Simulation summary

Compound, Symmetry, Case, Functional, Volume [Å³/atom], lab value
Ca2Pd3PtGa4, P-4m2, -, r²SCAN, 18.6, -
monoclinic Ga(NO2)(NO3)4, "C2, monoclinic", -, r²SCAN+rVV10, 12.1, "volume = 12.78 Å³/atom (173 K, diffraction)"
Ca2Ni3RhSn4, P-4m2, -, r²SCAN, 20.0, -
triclinic Ga7RhO12, "P-1, triclinic", -, HSE, 10.6, -
PdCu2, Fd-3m, -, GGA-PBEsol, 12.4, -
triclinic Li4MnNbW2O12, "P1, triclinic", -, r²SCAN+U, 10.2, -
tetragonal YFeSb2, "P4/nmm, tetragonal", -, r²SCAN, 23.1, -
olivine-type LiNiPO4, -, -, GGA-PBEsol, 9.7, volume = 9.81 Å³/atom (diffraction)
CuZnIrO4, Imma, -, r²SCAN+U, 11.1, -
dhcp La, P63/mmc, -, HSE06+D3, 33.8, volume = 37.42 Å³/atom (diffraction)
Zr2Si5C4Ge3, R3m, at 1 GPa, r²SCAN, 15.7, -
K2(H3PO4)(SeO4), Pc, -, r²SCAN, 13.3, -
trigonal BaCrSbO6, "P312, trigonal", -, r²SCAN+U, 14.7, -
monoclinic Zn6S3SeTe2, "Cm, monoclinic", -, GGA-PBEsol, 22.5, -
tetragonal HfAg3, "P4/nmm, tetragonal", -, r²SCAN, 18.6, -
monoclinic ThOs4As10P2, "C2/m, monoclinic", -, GGA-PBEsol, 17.7, -
hexagonal Zr3Co2Cu3, "P-62m, hexagonal", uniaxially strained by -0.75% along [0001], r²SCAN, 15.6, -
CsIrS2, P63/mmc, -, r²SCAN, 22.4, -
monoclinic KCaCdBr5, "C2/c, monoclinic", -, r²SCAN+rVV10, 34.5, -
Co5NiAl2, I4/mmm, -, PET-OMat-S (machine-learned potential), 11.4, -
tetragonal Rb2BaP4O12, "I-4, tetragonal", -, r²SCAN, 16.7, -
orthorhombic ScCrO2Br2, "Pmm2, orthorhombic", -, r²SCAN+U+rVV10, 18.8, -
Hf2Pd3Ag, P4mm, -, r²SCAN, 17.2, -
orthorhombic LaMnSb3, "Pbcm, orthorhombic", -, r²SCAN+rVV10, 26.0, -
orthorhombic Au3Ag, "Cmmm, orthorhombic", -, GGA-PBEsol, 16.9, -
tetragonal CaSnTe2, "P4/mmm, tetragonal", -, HISS, 32.4, -
tetragonal Ba2FeTaO6, "P4/mmm, tetragonal", -, r²SCAN+U, 13.5, -
trigonal CaVZnF6, "P312, trigonal", +3.6% (0001) biaxial strain, GGA-PBEsol, 13.3, -
tetragonal Y3CoZn2, "P4/mmm, tetragonal", -, PET-OMat-S (machine-learned potential), 21.5, -
CrNi2Ga2, P4/nmm, -, r²SCAN, 12.2, -
monoclinic BaFe2Sb4O14, "C2/c, monoclinic", -, MACE-MPA-0 (machine-learned potential), 15.3, -
rhombohedral AuSn2Sb, "R3m, rhombohedral", -, r²SCAN+rVV10, 25.9, -